compound & symmetry & system & method & remark & result & measured \\
\hline
disodium diselenide (NaSe) & Amm2 & - & DFT-HSE06 & - & calculated direct band gap 1.69 eV & - \\
MoGeSi & P4/nmm & - & DFT-PBEsol & - & lowest Γ-point phonon frequency excluding acoustic modes (imaginary reported as negative) 155.0 cm-1 & - \\
LiGaSn2 & C2221 & no spin & DFT-r2SCAN & - & crystal density 5.07 g cm⁻³; cohesive energy 2.89 eV per atom & - \\
LuMoN$_3$ & R3c & - & r²SCAN+rVV10 & - & V/N 12.1 Å3/atom & - \\
Mg$_2$PtSb & Fm$\bar{3}$m & - & DFT-r2SCAN & - & magnetization M 0.00 Bohr magnetons per atom & - \\
silicon(IV) oxide (SiO$_2$) & I$\bar{4}$m2 & - & DFT-r2SCAN & - & shear modulus 29 GPa; E-modulus 62 GPa & SiO2 (amorphous): Young's modulus 70 GPa (bulk); SiO2 (amorphous, fused silica): shear modulus 31.4 GPa \\
Rb$_2$Ti$_3$O$_7$ & C2/m & - & DFT-r2SCAN & - & E$_f$ -2.97 eV per atom & - \\
ScNi$_4$Pb & F$\bar{4}$3m & double counting: fixed, kelvin: 600 & PBEsol+DMFT at 600 K with a fixed double counting & - & proportion of states on the magnetic ions at the poorer edge of the DMFT band gap, defined as 0 if the gap is absent or set by a broad band 0.0 % & - \\
β-lithium aluminide & Fd$\bar{3}$m & - & DFT-r2SCAN & - & E$_f$ -0.19 eV per atom & formation enthalpy -48.6 kJ/mol (experimental value quoted from Barin's thermochemical tables) \\
1T-Li$_2$NiO$_2$ & - & - & DFT-r2SCAN & - & incompressibility 130 GPa & - \\
SrB2O4 & Aea2 & - & DFT-HSE06 & - & calculated E$_{gap}$ 7.00 eV & - \\
Ca2ZnMn3N4 & P3m1 & - & r²SCAN+rVV10 & - & crystal density 4.89 g cm⁻³; cohesive energy 4.29 eV per atom; electronic density of states at the Fermi level N(E$_F$) 0.005 per eV per atom & - \\
Hf$_2$TiSe$_4$Te$_2$ & P3m1 & biaxial ε$_∥$ = +1.6%, (0001) plane & rev-vdW-DF2 & - & strain energy 4.254 meV per atom; mean in-plane normal stress in the tension-positive convention 1.728 GPa & - \\
NiAs-type PtSb & - & (11$\bar{2}$0)-oriented surface, t$_{film}$ = 6.3 Å & DFT-PBE & - & calculated E$_{gap}$ 0.00 eV & bulk PtSb (B8_1, P63/mmc): band gap 0 eV (a metal, no gap) \\
rock-salt lithium chloride & - & under uniaxial strain of -1.6% in the [001] direction & DFT-PBEsol & - & static dielectric constant ε$_0$ 11.3 & unstrained LiCl (Fm-3m): static permittivity 11.95 \\
HgGaAsS & R3m & gap: own, wavelength: 589, thickness: 500 & r²SCAN with independent particles and r²SCAN's gap, at 589 nm & - & n(589 nm) 3.58; birefringence at a wavelength of 589 nm 0.199 & - \\
β-lutetium orthoborate & - & - & PET-OMAD-S (machine-learned potential) & - & C44 26.21 GPa; isotropic Poisson ratio (VRH) 0.371; isotropic aggregate V$_P$ 4.759 km s⁻¹; speed of sound (shear waves, polycrystal) 2.153 km s⁻¹; Debye temperature Θ$_D$ from the average sound velocity 319.3 K & - \\
NbSSe & - & isolated sheet, bilayer, parallel stacking, Se over Nb & PBE+D3(BJ) & - & average DOS within approximately ±0.2 eV of the Fermi level 0.874 states/eV per atom; bilayer E$_{bind}$ per unit area 0.542 J/m^2 & - \\
Ac$_2$Th$_2$O$_6$Te & P4/nmm & - & DFT-r2SCAN & - & minimum energy separation to the next conduction band for states near the CBM 0.04 eV; smallest energy separation to the next band among states near the valence band maximum 0.00 eV; abs(E$_c$↑ − E$_c$↓) 0.00 eV; depth of the highest opposite-spin valence state below the valence band maximum 0.00 eV & - \\
Ge$_2$CO$_6$ & C2 & biaxial ε$_∥$ = +0.8%, (001) plane & PBE+D3(BJ) & - & calculated E$_g$ (direct) 3.833 eV & - \\
Cs$_4$Cl$_3$F & Pm$\bar{3}$m & - & DFT-PBEsol & - & E$_f$ -2.12 eV per atom & - \\
zircon-type lutetium orthoarsenate & - & - & DFT-PBE & - & V/N 13.1 Å3/atom & volume 12.53 Å³/atom (diffraction) \\
TlGeIBr2 & Cm & - & r²SCAN+rVV10 & - & E$_f$ -0.61 eV per atom & - \\
PbHfF6 & Cmme & - & r²SCAN, of the electrons alone, at long wavelengths & - & index of refraction (n) 1.685; n$_{max}$ − n$_{min}$ 0.019 & - \\
palmierite-type Ba$_3$Nb$_2$O$_8$ & - & - & DFT-r2SCAN & - & V/N 17.4 Å3/atom & volume 17.29 Å³/atom (diffraction) \\
SrTl$_2$ & P6$_3$/mmc & - & r²SCAN, for the best-conducting or the mean polarisation & above a zero of ε1 at 0.38 eV that is too damped to count & lowest plasmon energy for the most conductive or the average polarisation 9.82 eV & - \\
ZnTeO$_4$ & P2/c & - & DFT-PBEsol & - & V/N 11.2 Å3/atom & - \\
Tm$_3$O$_4$Br & Cmcm & - & DFT-PBE & - & V/N 16.7 Å3/atom & - \\
TaTc$_2$Ge & Fm$\bar{3}$m & - & DFT-r2SCAN & - & magnetization M 0.00 Bohr magnetons per atom & - \\
In$_2$AlNP$_2$ & Imm2 & - & DFT-PBEsol & without LO-TO splitting & highest optical phonon frequency at Γ 460 cm-1 & - \\
BeCdSSe & P3m1 & -2.25% (0001) biaxial strain, out-of-plane dimension fixed & DFT (LDA) & - & CBM effective mass 0.13 m0 & - \\
NbCoAs & Pnma & - & DFT-r2SCAN & - & E$_f$ -0.50 eV per atom & - \\